DFT results

Calculations on the Ta-Pt-Be compound TaPt4Be3 [P4/mmm, #123] with r²SCAN yield an absorption of a small sphere in water (400 to 700 nm) of 15 μm²/μm³ and an absorption of a small sphere in water (700 to 1350 nm) of 4.9 μm²/μm³.
Calculations on electrons in the conduction band of AlC2Ta3 MAX phase with r2SCAN with spin–orbit coupling (remark: The undoped crystal's own electrons and holes change the coefficient by 10 μV/K or more up to 10²⁰ per cm³ at 300 K, up to 10²¹ at 600 K and up to 10²¹ at 900 K, and the second set's often at heavier doping and lower temperature too. Those values hang on the overlap, and on giving electrons and holes the same relaxation time. r2SCAN can close a real gap. HSE06 gives these bands no gap) yield a Seebeck coefficient at 900 K (doping 1e+18 per cm³) of -14 μV/K, a Seebeck coefficient at 900 K (doping 1e+19 per cm³) of -15 μV/K, a Seebeck coefficient at 900 K (doping 1e+20 per cm³) of -25 μV/K and a Seebeck coefficient at 900 K (doping 1e+21 per cm³) of -72 μV/K.
With HSE06 with spin–orbit coupling, we obtain for p-type carriers in As2BaO11Ta2 [R-3m, #166] a highest power factor over relaxation time (300 K) of 21 ×10¹⁰ W/(m K² s) and a highest power factor over relaxation time (600 K) of 24 ×10¹⁰ W/(m K² s).
With PET-MAD-S 1.6 (machine-learned potential), we obtain for ZrSc2Pt3Pd3In3 [Imm2] (+2% biaxial strain in the (100) plane, other dimensions held) a lowest optical phonon at the zone centre (negative if imaginary) of -28.46 cm⁻¹.
Calculations on KPb2Cl5 [P21/c] with r2SCAN+rVV10 yield a bulk over shear modulus of 2.15, a longitudinal sound speed of 3.11 km/s, a transverse sound speed of 1.67 km/s, a mean sound speed of 1.86 km/s, a Debye temperature of 185 K and a minimum lattice thermal conductivity of 0.40 W/(m K).
Calculations on Ag2CdGeS4 [I-42m, #121] (constrained to the Ag2CdSnS4 lattice) with GGA-PBEsol yield a theoretical smallest direct gap of 0.294 eV. Measurements on unstrained Ag2CdGeS4 (Pna21) find a band gap of 2.32 eV (UV/vis/NIR diffuse reflectance).
Calculations on Ag2Ga3Al3 [C2/m] with r²SCAN yield a states at the Fermi level of 0.32 per eV per atom.
With r²SCAN, we obtain for FrLuO2 (francium lutetium oxide) [P6_3/mmc, #194] a field gradient Vzz (Fr) of -55.9 ×10²¹ V/m², a field gradient's asymmetry (Fr) of 0.00, a field gradient Vzz (Lu) of 24.3 ×10²¹ V/m², a field gradient's asymmetry (Lu) of 0.00, a quadrupole coupling size (Lu) of 2052 MHz and a highest NQR line (Lu) of 440 MHz.
Calculations on the La-Ir-Sn compound La2IrSn2 [C2/m, #12] with r²SCAN yield a mean interband ε2 from 800 to 2500 nm of 23.
Calculations on C14H14N4O4 [P-1, #2] (+3% (001) biaxial strain) with LDA yield a theoretical smallest direct gap of 1.441 eV.
Calculations on Pb4SnS3Se2 [I4mm] with PET-OMAD-S (machine-learned potential) yield a formation energy of -0.52 eV per atom.
With r²SCAN, we obtain for BKLi2N2 [I4/mmm, #139] a nearest neighbours (B–N) of 1.34 Å, a nearest neighbours (Li–N) of 2.17 Å and a nearest neighbours (K–B) of 2.77 Å.
With LDA, we obtain for rutile MgF2 [P42/mnm] (+1.5% shear strain between [001] and [110]) an energy relative to the unstrained cell of 0.439 meV/atom and a shear stress of 0.824 GPa.
With r2SCAN with HSE06 band edges, we obtain for RhSn2 on a Ge(110) substrate (remark: this method failed its lab check) an electron barrier of 0.55 eV and a hole barrier of 0.10 eV.
Calculations on orthorhombic Y3GaO6(110) on α-Mg3Sb2(10-11) with r2SCAN+rVV10 with HSE06 band edges yield a valence offset (film less substrate) of -4.27 eV and a conduction offset (film less substrate) of 0.65 eV.
Calculations on Sc4FeAl3 [P4/mmm] with r²SCAN yield a mean energy of a set of vacancies of 1.18 eV.